Calculations on CoB in Cmcm with PBE yield a theoretical density of 7.42 g cm⁻³, an atomization energy per atom of 6.01 eV per atom and a density of states at the Fermi energy of 0.35 per eV per atom. When CoB (Pnma) is measured, the density is 7.25 g/cm³ (291 K). Calculations on a sheet of InGaSe2 in C2/m (3 layers) with PBE+D3(BJ) yield a cleavage energy Ecl of 0.47 J/m². Calculations on CsCl-type AgBr with r²SCAN yield a theoretical density of 6.88 g cm⁻³, an energy relative to competing phases of 180 meV atom⁻¹ and an atomization energy per atom of 2.38 eV per atom. Experiment gives AgBr (Fm-3m) a density of 6.47 g/cm³ (single crystal, 293 K) and a cohesive energy of 2.55 eV per atom. Calculations on Ga2 Ir3 La1 in P6/mmm with r²SCAN yield a theoretical density of 13.39 g cm⁻³ and a density of states at the Fermi energy of 0.62 per eV per atom. Calculations on Cu2O in Pn-3m (at 16 GPa) with PBEsol yield a reciprocal of the direction-averaged inverse hole effective mass of 0.209 m_0, a second-order elastic constant C11 of 201.9 GPa, a second-order elastic constant C12 of 201.6 GPa and a second-order elastic constant C44 of -14.41 GPa. In the lab, Cu2O (Pn-3m) at ambient pressure shows a hole mass of 0.61 m_e and a C11 of 116.5 GPa (pulse-echo). In the lab, Cu2O (cubic, Pn-3m) at ambient pressure shows a C44 of 10.9 GPa. In the lab, Cu2O (cuprite, simple cubic, Pn-3m) at ambient pressure shows a C12 of 105 GPa (quoted earlier experiment). With HSEsol, we obtain for K4Ac7Cl25 in Pm a computed direct band gap of 5.95 eV, a bandgap calculated with spin–orbit coupling (SOC) of 5.83 eV and an energy relative to competing phases of 17 meV atom⁻¹. With PBEsol, we obtain for A15 Ta3Si in Pm-3n a Poisson's ratio from the Hill-averaged bulk and shear moduli of 0.325, a polycrystalline longitudinal sound velocity of 4.726 km s⁻¹, a vt (polycrystal) of 2.408 km s⁻¹ and a Debye temperature from elastic constants of 316.6 K. Calculations on Be1 O1 in P4_2/mnm with PBEsol yield a theoretical density of 2.901 g cm⁻³, an average nearest-neighbour interatomic distance of 1.618 angstrom, an a-axis lattice constant of 4.614 angstrom, a lattice parameter c of 2.690 angstrom and a minimum Be–neighbor distance d_min of 1.618 angstrom. When Be1 O1 (P42/mnm) is measured, the density is 2.69 g/cm³ (beta, tetragonal) and a = 4.75, c = 2.74 Å (β, high-temperature phase, prepared at 2100 C, X-ray diffraction). With r²SCAN, we obtain for Cd4Al6O12Se in I-43m an average volume per atom of 15.3 A^3/atom. With PBEsol, we obtain for C2 Si1 Ta1 in P-4m2 a lowest q = 0 optical phonon frequency ν_opt (minus sign if imaginary) of 187.8 cm-1. Calculations on hcp Zn in P6_3/mmc (biaxially strained by +2.4% in the (0001) plane) with PBEsol yield an intrinsic resistivity at 300 K of 6.6 μΩ·cm. Experiment gives unstrained Zn (P63/mmc) a resistivity of 5.92 μΩ cm (298 K, conductivity). Calculations on Cr3 S6 Sc1 in R3 with r²SCAN yield a theoretical density of 3.61 g cm⁻³, an energy relative to competing phases of 49 meV atom⁻¹ and an atomization energy per atom of 4.51 eV per atom.